DFT results

Calculations on InSI in Pmmn with r2SCAN with spin–orbit coupling yield a r2SCAN gap with the coupling of 1.62 eV.

Calculations on Sᵢ diffusion in bixbyite In₂O₃ (q=+2) with RPA+ on HSE06's orbitals (remark: this method missed its lab check) yield a migration barrier (in all three dimensions) of 1.47 eV.

With DFT-r2SCAN, we obtain for dilute-limit Nb incorporation in L10 CoPt in P4/mmm, No. 123 (remark: it replaces Co) a heat of solution at saturation of 0.67 eV, a change of volume of 6.9 Å³ per solute atom and a solute moment of -0.2 μB.

With r2SCAN with spin–orbit coupling, we obtain for cubic intermetallic HfFeRhGa in F4̄3m, No. 216 an orbital moments (spins along [1 −1 1], Hf) of -0.005 μB and an orbital moments (spins along [110], Hf) of -0.002 μB.

Calculations on triclinic manganese indium chromium oxide (MnInCr₂O₆) in P1, No. 1 with r2SCAN+U shifted to the HSE06 gap yield a calculated onset above band gap of 0.04 eV, an onset of direct absorption at 10 per μm of 3.36 eV, a direct absorption at 589 nm of 0.00 per μm and an efficiency of an ideal solar cell 0.5 μm thick by direct absorption of 8.1 %.

With DFT-r2SCAN, we obtain for monoclinic La₅AlSi₂O₁₃ in Pm, No. 6 a formation energy of -3.60 eV/atom.

Calculations on C26H12N4S2 in P-1 with r2SCAN+rVV10 shifted to the HSE06 gap yield a refractive index at long wavelengths of 2.37, an electronic permittivity of 5.61, a birefringence at long wavelengths of 0.996, a birefringence at 589 nm of 2.994, an onset of direct absorption at 1 per μm of 1.04 eV and a calculated onset above band gap of 0.03 eV.

Calculations on triclinic C₈H₆O₆Pb in P1̄, No. 2 with r2SCAN+rVV10 yield an elastic constant (C24) of -11.6 GPa, an elastic constant (C25) of 2.2 GPa, an elastic constant (C26) of -5.3 GPa, an elastic constant (C34) of -12.3 GPa, an elastic constant (C35) of -7.2 GPa and an elastic constant (C36) of -0.9 GPa.

With DFT-r2SCAN, we obtain for monoclinic zinc hafnium titanium nitride (Zn₂HfTiN₄) in Pc, No. 7 an electronic permittivity by r2SCAN of 8.73.

With DFT-r2SCAN, we obtain for orthorhombic copper arsenide (Cu₃As) in Cmcm, No. 63 a volume of 14.3 Å³/atom. When Cu3As (P-3c1) is measured, the volume is 13.48 Å³/atom (diffraction).

With DFT-r2SCAN, we obtain for a neutral vacancy on the Ga sublattice (site 2 of 3) in tetragonal intermetallic Sr₂Au₃Ga₄Bi in P4̄m2, No. 115 (30-atom supercell) a density of states within about 0.4 eV of the Fermi level of 0.397 states/eV per atom.

With DFT-PBEsol, we obtain for m-HfO₂ ([100]–[010] shear strain: +3%) a calculated smallest direct gap of 4.041 eV. In the lab, unstrained HfO2 (monoclinic, P21/c) shows a smallest direct gap of 5.61 eV (powder, 300 K, diffuse reflectance).

With r2SCAN+U, we obtain for monoclinic strontium bismuth iron oxide (Sr₂BiFeO₆) in P2₁/c, No. 14 a gap slope with pressure of 7.1 meV/GPa, a calculated gap slope with log volume of -1.03 eV, a calculated least direct gap slope with log volume of -3.10 eV, a log moment slope with log volume of 0.02 and a hydrostatic bulk modulus of 146 GPa.

With an independent-particle absorption spectrum (r2SCAN+rVV10, shifted to G0W0's gap), we obtain for Mg2HgZnSe4 in I-42m a photon energy at which absorption reaches 1 per μm of 2.57 eV, a long-wave birefringence by independent particles of 0.045, a spread of the onset of absorption between polarisations of 0.05 eV, a long-wave refractive index by independent particles of 2.34, an electronic permittivity by independent particles of 5.47 and a calculated height of the onset of absorption above the band gap of 0.02 eV.

With r2SCAN+rVV10, we obtain for Sr3ZnBi in C2/m an elastic constant (C11) of 37.7 GPa, an elastic constant (C12) of 13.6 GPa, an elastic constant (C13) of 15.0 GPa, an elastic constant (C22) of 47.1 GPa, an elastic constant (C23) of 15.2 GPa and an elastic constant (C33) of 49.3 GPa.

With HSE06+D3(BJ), we obtain for monoclinic Pt₂S₂SeTe in Pm, No. 6 (remark: without LO-TO splitting) a highest zone-center phonon frequency of 330 cm-1.